DFT results

Crystal; Symmetry; Case; Method; Remark; Result; measured
CaZn2P2; P-3m1; -; HSE06; -; "unit cell dimension a 4.037 Å; unit cell dimension c 6.827 Å"; a = 4.038, c = 6.836 Å (trigonal P-3m1 Zintl phase, powder X-ray diffraction refinement)
TiNbCSn; P-6m2; Pb_Sn defect (next to 6 Nb and 6 Sn), 1 in every 8 substituted; r²SCAN; -; "unit cell dimension a 3.183 Å; unit cell dimension c 14.02 Å; mean dopant–neighbour distance over the 12 closest atoms 3.097 Å; lattice volume change on a per-atom basis 0.542 %"; -
Zr2Pt3Si4; P21/c; -; r²SCAN; -; "unit cell dimension a 7.666 Å; unit-cell edge length b 7.186 Å; unit cell dimension c 5.464 Å"; -
Pb5SnTe6; P2/m; Se_Te defect (site 2 of 4), 1 in every 12 substituted; r²SCAN; doubtful: the cells may differ in a second way, such as a distortion that only some of them made, so their differences needn't come from the stated change; "unit cell dimension a 7.936 Å; unit-cell edge length b 4.572 Å; unit cell dimension c 11.34 Å; mean dopant–neighbour distance over the 6 closest atoms 3.165 Å; lattice volume change on a per-atom basis -0.491 %"; -
damiaoite (PtIn2); -; +1.2% (111) biaxial strain; r²SCAN; -; "unit cell dimension a 6.427 Å; density ρ 10.63 g/cm^3; mean nearest-neighbour distance 2.762 Å; shortest Pt–X distance (X in the first shell) 2.762 Å; longest Pt bond length in the first coordination shell 2.790 Å; (111) out-of-plane strain -1.421 %"; "unstrained PtIn2 (cubic, Fm-3m): a = 6.366 Å; unstrained PtIn2 (damiaoite, Fm-3m): density 10.94 g/cm³"
γ-gallium selenide; -; Mo_Se defect (site 2 of 2), 1 in every 14 substituted; r2SCAN+rVV10; -; "unit cell dimension a 3.778 Å; unit cell dimension c 22.73 Å; mean dopant–neighbour distance over the 3 closest atoms 2.602 Å; lattice volume change on a per-atom basis -4.562 %"; -
CdSnBi2; Fm-3m; 3 GPa; r²SCAN; -; "unit cell dimension a 7.582 Å; density ρ 9.890 g/cm^3; mean nearest-neighbour distance 3.283 Å; shortest Bi–X distance (X in the first shell) 3.283 Å; longest Bi bond length in the first coordination shell 3.283 Å; change in cell volume -5.060 %"; -
Mg2ZnCdSe4; Cm; -; r²SCAN; -; "unit cell dimension a 13.92 Å; unit-cell edge length b 4.183 Å; unit cell dimension c 7.249 Å; density ρ 4.333 g/cm^3; mean nearest-neighbour distance 2.524 Å; cell angle beta (conventional cell) 100.0 °"; -
Mg6ZnAl; Amm2; -; r²SCAN; -; "unit cell dimension a 4.895 Å; unit-cell edge length b 6.373 Å; unit cell dimension c 10.43 Å; density ρ 2.432 g/cm^3; mean nearest-neighbour distance 3.010 Å"; -
uranium diarsenide; P4/nmm; -; HSE06+D3; -; "unit cell dimension a 3.920 Å; unit cell dimension c 8.125 Å"; a = 3.954, c = 8.116 Å (Cu2Sb type (C38), X-ray powder diffraction)
Zr4Ti7VMo4; I4mm; small pair separation; r²SCAN; -; "unit cell dimension a 9.110 Å; unit cell dimension c 13.74 Å; minimum V–V separation 2.799 Å"; -
C15 PrPt2; -; -; SCAN; -; unit cell dimension a 7.717 Å; a = 7.709 Å
pyrochlore Sc2Si2O7; Fd-3m; at 2 GPa; HSE06; -; "unit cell dimension a 9.247 Å; density ρ 4.336 g/cm^3; mean nearest-neighbour distance 1.835 Å; shortest Sc–X distance (X in the first shell) 2.002 Å; longest Sc bond length in the first coordination shell 2.002 Å; change in cell volume -0.726 %"; "Sc2Si2O7 (Fd-3m) at ambient pressure: a = 9.287 Å (powder, X-ray diffraction); Sc2Si2O7 (pyrochlore, Fd-3m) at ambient pressure: density 4.28 g/cm³"
Cd5ZnTe6; R3; Se_Te defect (site 3 of 4), 1 in every 12 substituted; r²SCAN; -; "unit cell dimension a 7.882 Å; unit cell dimension c 22.41 Å; mean dopant–neighbour distance over the 4 closest atoms 2.680 Å; lattice volume change on a per-atom basis -1.647 %"; -
Y2LuAlO; P4/mmm; -; r²SCAN; -; "unit cell dimension a 4.750 Å; unit cell dimension c 4.540 Å; density ρ 6.415 g/cm^3; mean nearest-neighbour distance 2.515 Å; shortest Lu–X distance (X in the first shell) 2.270 Å; longest Lu bond length in the first coordination shell 2.270 Å"; -
CaSnAs2O8; C2/m; -; HSE06; -; "unit cell dimension a 8.247 Å; unit-cell edge length b 5.532 Å; unit cell dimension c 7.262 Å"; -
CaLaAl2Si2; P-3m1; -; r²SCAN; -; "unit cell dimension a 4.204 Å; unit cell dimension c 8.910 Å; density ρ 3.520 g/cm^3; mean nearest-neighbour distance 2.708 Å"; -
PbSi3C2Ge2; Cm; 1.5 GPa; r²SCAN; -; "unit cell dimension a 10.91 Å; unit-cell edge length b 3.083 Å; unit cell dimension c 8.631 Å; density ρ 5.348 g/cm^3; mean nearest-neighbour distance 2.094 Å"; -
Nb2CrFe3; P6_3/mmc; -; PBEsol; -; "unit cell dimension a 4.794 Å; unit cell dimension c 7.622 Å; density ρ 8.873 g/cm^3; mean nearest-neighbour distance 2.474 Å; shortest Cr–X distance (X in the first shell) 2.378 Å; longest Cr bond length in the first coordination shell 2.378 Å"; -
Sr3Ca3GeO8; C2/m; -; r²SCAN; -; "unit cell dimension a 9.701 Å; unit-cell edge length b 9.720 Å; unit cell dimension c 6.812 Å; density ρ 4.210 g/cm^3; mean nearest-neighbour distance 2.213 Å; cell angle beta (conventional cell) 134.2 °"; -
In5Al2Sb7; Cm; Hg_Al defect (site 1 of 2), 1 in every 6 substituted; r²SCAN; -; "unit cell dimension a 7.911 Å; unit-cell edge length b 4.565 Å; unit cell dimension c 26.20 Å; mean dopant–neighbour distance over the 4 closest atoms 2.827 Å; lattice volume change on a per-atom basis 0.515 %"; -
Si2CGe; P-4m2; -; r²SCAN; -; "unit cell dimension a 3.454 Å; unit cell dimension c 5.053 Å; density ρ 3.879 g/cm^3; mean nearest-neighbour distance 2.075 Å; shortest Si–X distance (X in the first shell) 2.000 Å; longest Si bond length in the first coordination shell 2.000 Å"; -
ScAlSi; P-62m; -; r²SCAN; -; "unit cell dimension a 6.779 Å; unit cell dimension c 3.858 Å; density ρ 3.245 g/cm^3; mean nearest-neighbour distance 2.586 Å"; -
CrB-type niobium monoboride; Cmcm; -; LDA; -; "unit cell dimension a 3.259 Å; unit-cell edge length b 8.644 Å; unit cell dimension c 3.132 Å"; a = 3.296, b = 8.722, c = 3.165 Å (polycrystal, 295 K, powder X-ray diffraction, on the paper's own axes)
LaScTa2O8; C2; -; r²SCAN; -; "unit cell dimension a 6.971 Å; unit-cell edge length b 11.01 Å; unit cell dimension c 5.035 Å; density ρ 7.507 g/cm^3; mean nearest-neighbour distance 1.967 Å; cell angle beta (conventional cell) 129.5 °"; -
orthorhombic Ba2SiO4; Pnma; -; PBE+D3; -; "unit cell dimension a 7.502 Å; unit-cell edge length b 5.802 Å; unit cell dimension c 10.259 Å"; a = 7.507, b = 5.811, c = 10.22 Å (powder XRD, on the paper's own axes)
Ga2SnGeS6; Fdd2; -; LDA; -; "unit cell dimension a 7.095 Å; unit-cell edge length b 44.026 Å; unit cell dimension c 11.434 Å"; a = 7.229, b = 45.366, c = 11.607 Å (298 K, diffraction, on the paper's own axes)
Z-phase NbCrN; -; Co_Cr defect, 1 in every 8 substituted; r²SCAN; doubtful; "unit cell dimension a 3.024 Å; unit cell dimension c 7.417 Å; average distance from the dopant site to its nearest neighbor 2.069 Å; lattice volume change on a per-atom basis 1.819 %"; -
Ir2RhS8; P-1; -; r²SCAN; -; "unit cell dimension a 5.682 Å; unit-cell edge length b 5.686 Å; unit cell dimension c 5.693 Å; density ρ 6.717 g/cm^3; mean nearest-neighbour distance 2.215 Å"; -
Fe8Al3; R-3m; treated as non-magnetic; r²SCAN; -; "unit cell dimension a 3.919 Å; unit cell dimension c 26.96 Å; density ρ 7.331 g/cm^3; mean nearest-neighbour distance 2.397 Å"; -
cubic boron arsenide; -; Hg_B defect, 1 in every 16 substituted; r²SCAN; -; "unit cell dimension a 4.867 Å; mean dopant–neighbour distance over the 4 closest atoms 2.433 Å; lattice volume change on a per-atom basis 5.155 %"; -
Zr3VN4; R-3m; Co substituting for V, 1 in 4; PBEsol; -; "unit cell dimension a 3.177 Å; unit cell dimension c 30.22 Å; mean dopant–neighbour distance over the 6 closest atoms 2.182 Å; lattice volume change on a per-atom basis 0.538 %"; -